hybrid DFT (HSE06) predicts that cesium neodymium promethium telluride (Cs3NdPm2Te6) in C2/m, monoclinic (remark: 4f levels left out) has a theoretical Eg^dir of 2.43 eV, a theoretical band gap with SOC of 1.58 eV and a theoretical minimum direct band gap with spin-orbit coupling of 2.30 eV. hybrid DFT (HSE06) gives calcium lead sulfide (CaPb2S3) in Immm, orthorhombic a theoretical Eg^dir of 1.99 eV, a theoretical band gap with SOC of 1.27 eV and a theoretical minimum direct band gap with spin-orbit coupling of 1.27 eV. DFT (r2SCAN) gives Cd2SiF8 in C2/m, monoclinic a theoretical Eg^dir of 5.34 eV. hybrid DFT (HSE06) predicts that C4H10Cl3N2O2U in P-1 has a theoretical Eg^dir of 3.09 eV. hybrid DFT (HSE06) gives triclinic CuWO4 a theoretical Eg^dir of 3.59 eV and a theoretical band gap with SOC of 3.50 eV. When it is measured, the band gap is 2.25 eV. hybrid DFT (HSE06) predicts that cesium niobium bromide (Cs3NbBr7) in Cm, monoclinic has a theoretical Eg^dir of 1.62 eV. DFT (r2SCAN) gives CaTh(BO3)2 in R-3 a theoretical Eg^dir of 5.43 eV and a theoretical band gap with SOC of 5.43 eV. r2SCAN+rVV10 gives BaAg2SiTe4 in I-42m, tetragonal a theoretical Eg^dir of 0.22 eV. hybrid DFT (HSE06) predicts that As2O3 in P21, monoclinic has a theoretical Eg^dir of 4.43 eV. Experiment gives As2O3 (monoclinic, P21/c) a band gap of 4.0 eV. GW (G0W0@r2SCAN) predicts that YZnAsO in P4/nmm has a theoretical Eg^dir of 2.09 eV, a quasi-particle pole strength at the valence band top of 0.78, a quasiparticle weight at the conduction band minimum of 0.80, a theoretical band gap with SOC of 2.00 eV and a theoretical minimum direct band gap with spin-orbit coupling of 2.00 eV. Measurements on YZnAsO (P4/nmm) find a band gap of 1.9 eV (optical). r2SCAN+rVV10 gives AgAtCl2 in C2/m, monoclinic a theoretical Eg^dir of 0.71 eV, a theoretical band gap with SOC of 0.68 eV and a theoretical minimum direct band gap with spin-orbit coupling of 0.80 eV. hybrid DFT (HSE06) predicts that C14H28N12O10 in P-1 has a theoretical Eg^dir of 5.71 eV and a theoretical band gap with SOC of 5.69 eV. hybrid DFT (HSE06) gives C14H8CuF4N4O4 in P-1, triclinic a theoretical Eg^dir of 3.76 eV. hybrid DFT (HSE06) gives In2SBr in C2/m, monoclinic a theoretical Eg^dir of 1.93 eV and a theoretical band gap with SOC of 1.77 eV. hybrid DFT (HSE06) gives CaSe2O5 in Pbca, orthorhombic a theoretical Eg^dir of 4.90 eV and a theoretical band gap with SOC of 4.90 eV. hybrid DFT (HSE06) predicts that PbFCl-type BiOBr has a theoretical Eg^dir of 3.30 eV, a theoretical band gap with SOC of 2.69 eV and a theoretical minimum direct band gap with spin-orbit coupling of 2.88 eV. In the lab, it shows a smallest direct gap of 3.0 eV (293 K, optical absorption) and a band gap of 2.75 eV (indirect).